DFT results

| Compound | Space group | Case | Theory | Remark | Result | lab value |
|---|---|---|---|---|---|---|
| Zn5Ge3O8 | Cm, monoclinic | at a pressure of 1 GPa | LDA | - | mean atomic volume 11.0 Å³ per atom | - |
| B1 cadmium selenide | - | - | r2SCAN | - | enthalpy of formation -0.65 eV atom⁻¹ | CdSe (hexagonal, P63mc): formation enthalpy -144.8 kJ/mol, or -0.7504 eV/atom (298 K) |
| YGaGe | I4_1md, tetragonal | - | r2SCAN+rVV10 | - | theoretical density 6.29 g/cm^3; energy relative to the most stable decomposition products 28 meV per atom; cohesive energy (E_coh) 4.54 eV atom⁻¹; N(E_F) 0.22 per eV per atom | - |
| LuAgBi2 | P4/nmm, tetragonal | - | PBEsol with the coupling to phonons | - | electronic heat capacity coefficient γ_el 3.50 mJ/(mol K²) | - |
| tetragonal zirconium dioxide | - | (001)-plane biaxial strain: +1% | PBEsol | - | lattice parameter a 3.623 angstrom; c-axis length 5.155 angstrom; theoretical density 6.048 g/cm^3; average nearest-neighbor distance ⟨d_NN⟩ 2.086 angstrom; shortest bond length from O to its first coordination sphere 2.086 angstrom; distance from oxygen to the furthest atom in its first coordination sphere 2.086 angstrom | unstrained ZrO2 (tetragonal, P42/nmc): a = 5.11 Å (face-centred fluorite-type cell), density 6.1 g/cm³ |
| D03 Fe3Be | Fm-3m | - | r2SCAN | - | net magnetization 1.91 μB per atom | - |
| Li6Zr4S11 | C2/m, monoclinic | - | r2SCAN | - | electronic part of the relative permittivity (ε_el) 6.78; frequency of the lowest Γ-point optical mode 41 cm-1; maximum zone-center phonon frequency with LO-TO splitting 392 cm-1; average frequency ω_avg of the polar lattice vibrations 127 cm-1 | - |
| CdAl2Te4 | I41/amd | Ag substituting for Cd, 1 in 4 | MACE-MPA-0 (machine-learned potential) | - | ΔE_sub 0.60 eV | - |
| Tl3CoCl5 | I4/mcm, tetragonal | - | r2SCAN+U+rVV10 | - | net magnetization 0.00 μB per atom | - |
| Ti3Os2Ir | P-3m1, trigonal | - | r2SCAN | - | bulk modulus B 258 GPa | - |
| In4Al2P3Sb3 | Cm | -1.5% biaxial strain in the (001) plane | PBEsol | - | lattice parameter a 18.37 angstrom; unit-cell edge length b 4.244 angstrom; c-axis length 8.626 angstrom; theoretical density 4.926 g/cm^3; average nearest-neighbor distance ⟨d_NN⟩ 2.549 angstrom; shortest bond length from In to its first coordination sphere 2.532 angstrom | - |
| A15 Ti3Ir | Pm-3n, cubic | - | r2SCAN, from the Fermi surface | - | average plasma frequency ω_p 3.23 eV | - |
| NaCa3SiSb | Pmc2_1, orthorhombic | - | r2SCAN | - | enthalpy of formation -0.71 eV atom⁻¹ | - |
| hexagonal diamond silicon | P6_3/mmc, hexagonal | +1.5% strain applied along the [11-20] axis | SCC-DFTB (tight binding) | - | calculated band gap 1.13 eV | unstrained Si (4-layer polytype, P63/mmc): band gap 1.2 eV (optical transmission) |
| Sr2AlUO6 | Fm-3m | - | r2SCAN+U | - | theoretical density 6.75 g/cm^3 | - |
| Mg2BeSe3 | Cmc2_1, orthorhombic | - | r2SCAN | - | calculated band gap 3.62 eV | - |
| ZrAgZnC2 | I-4m2, tetragonal | (100) surface, 4.1 Å thick film | PBE | - | density of states within about 0.2 eV of the Fermi energy 0.562 states/eV per atom | - |
| LaCu13 | Fm-3c, cubic | - | r2SCAN+rVV10 | - | theoretical density 8.59 g/cm^3; energy relative to the most stable decomposition products -14 meV per atom; cohesive energy (E_coh) 4.21 eV atom⁻¹; N(E_F) 0.32 per eV per atom | - |
| LaAuGe | P6_3mc, hexagonal | (0001)-plane biaxial strain: -1.5% | PET-MAD-S 1.6 (machine-learned potential) | doubtful | E(ε) − E(0) 5.827 meV per atom; average of the two in-plane principal stresses (tension taken as positive) -2.696 GPa | - |
| RhGeO4 | I4_1md, tetragonal | - | r2SCAN | - | maximum local magnetic moment 0.47 μB; μ_0M 0.20 T; spin polarization ratio at the Fermi energy (absolute value) 75 %; energy advantage of parallel spin alignment over the best alternative arrangement 7 meV per magnetic atom | - |
| NbPd2 | Immm, orthorhombic | - | r2SCAN+rVV10, from the Fermi surface | - | average plasma frequency ω_p 6.08 eV | - |
| Ti2CuAl | I4/mmm, tetragonal | - | PBEsol | - | C44 110.5 GPa; direction-averaged Drude plasma frequency 5.070 eV; intraband plasma frequency ω_p (E ∥ ab) 5.471 eV; c-axis unscreened plasma energy 4.152 eV; direction-averaged ρλ 7.147 10⁻¹⁶ Ω m²; product of resistivity and electron mean free path in the ab plane 6.092 10⁻¹⁶ Ω m² | - |
| Ti2PtAg | P4/mmm | - | PET-OMat-S (machine-learned potential) | without LO-TO splitting | top zone-centre optical mode 242 cm-1 | - |
| SmRhBi | F-43m, cubic | - | PBE | - | theoretical density 9.97 g/cm^3; energy relative to the most stable decomposition products 23 meV per atom; N(E_F) 1.26 per eV per atom | - |
| AgAl2AsSe2 | I-4m2, tetragonal | - | r2SCAN+rVV10 | - | theoretical density 4.59 g/cm^3; energy relative to the most stable decomposition products 34 meV per atom; cohesive energy (E_coh) 3.84 eV atom⁻¹ | - |
| AgAlTe2 (silver aluminium telluride) | P4_12_12, tetragonal | - | HSE06 | - | calculated smallest direct band-gap energy E_g,dir 2.05 eV | AgAlTe2 (chalcopyrite, I-42d): band gap 2.27 eV (300 K) |
| TiSi2S4Br3 | Imma, orthorhombic | - | r2SCAN+rVV10 | - | theoretical density 2.92 g/cm^3; cohesive energy (E_coh) 4.13 eV atom⁻¹ | - |
| NaSr2TcH6 | Fm-3m | - | r2SCAN | - | theoretical density 4.17 g/cm^3; energy relative to the most stable decomposition products -42 meV per atom; cohesive energy (E_coh) 3.03 eV atom⁻¹ | - |
| RbK2Cd3Sb3 | P-62m, hexagonal | - | a learned potential | - | energy of the lowest competing structure from a structure search relative to this crystal (both relaxed with an MLIP only) -20 meV per atom | - |
| TaMoCO | P3m1, trigonal | - | AM05 | - | density of states within about 0.2 eV of the Fermi energy 0.511 states/eV per atom; mean Fermi velocity ⟨v_F⟩ 3.858 10⁵ m/s | - |
| ScNi2GaAl4 | I4/mmm, tetragonal | - | PBEsol | - | bulk resistivity at room temperature 10.7 uOhm cm | - |
| Tl3(CO3)F | R3m, rhombohedral | - | r2SCAN+rVV10 | - | net magnetization 0.00 μB per atom | - |